Simulation summary

Within rev-vdW-DF2, SrHg2Ge2 in I4/mmm (on the lattice of SrHg2In2) is found to have a computed band gap of 0.00 eV.

Within r2SCAN with dielectric-dependent hybrid r2SCAN band edges, an epitaxial barium oxide/silicon(001) gate stack, with 0 added O atoms (remark: this method failed its lab check) is found to have a hole barrier of 2.75 eV and a photoemission threshold of 1.39 eV.

GaLiS4Sn in I-4, no. 82 was studied in PBEsol (remark: without LO-TO splitting), where its top optical phonon equals 371 cm⁻¹.

Within r²SCAN, 6H-CSi in P63mc, no. 186 (+3% equibiaxial strain in (11-20)) (remark: without LO-TO splitting) is found to have a top optical phonon of 889 cm⁻¹. Measurements on unstrained CSi (3-layer polytype, F-43m) find a highest zone-centre phonon of 795 cm⁻¹ (Raman).

Within PBEsol, HSbSrZn in P3m1, no. 156 is found to have a static permittivity of 17.6.

Within r²SCAN, Heusler Co2ZrSn in Fm-3m is found to have an interband ε2 (3 eV) of 28 and an interband ε2 (5 eV) of 12.

NaCd2InTe4 in I-42m was studied in r2SCAN+rVV10, where its nearest neighbours (In–Te) equals 2.79 Å, its nearest neighbours (Cd–Te) equals 2.84 Å and its nearest neighbours (Na–Te) equals 2.98 Å.

Within PBEsol, NaNbSe2 in P-6m2, no. 187 is found to have a mean electron mass of 0.48 electron masses.

tin(IV) fluoride (001) [I4/mmm] with a V2Se9(110) [C2/c] overlayer was studied in r2SCAN+rVV10, where its work of separation equals 0.435 J/m², its shortest distance across equals 1.78 Å and its interface dipole equals -2.36 eV.

Within r²SCAN, GeMnTm in Pnma, no. 62 is found to have an energy of formation of -0.71 eV per atom.

A (110)-oriented surface of BeHg3S4 in I-42m, no. 121 (top layer S, then 2 Hg, from the bulk band edges) was studied in r²SCAN, where its surface electron affinity equals 5.28 eV.

Within HISS, B6P in R-3m, no. 166 (geometry: r2SCAN) is found to have a computed least direct gap of 3.95 eV.

Ba2O6PuU in I4/m, no. 87 was studied in r2SCAN+U, where its site moments (U) equals 0.98 μB and its site moments (Pu) equals 4.27 μB.

MnSe4Te in C2/m, no. 12 was studied in r2SCAN+SOC, where its orbital moments (spins along b, Mn) equals 0.030 μB.

La2AuScTe5 in Cmc21 was studied in r2SCAN+rVV10, where its energy above hull equals 37 meV/atom, its cohesive energy equals 4.66 eV/atom, its density equals 7.18 g/cm³ and its formation energy with spin-orbit coupling equals -1.433 eV/atom.

Within HSE06, a (100)-oriented surface of Al2Nb3 in P4/mbm, no. 127 (thickness t = 7.0 Å) is found to have a computed band gap of 0.00 eV.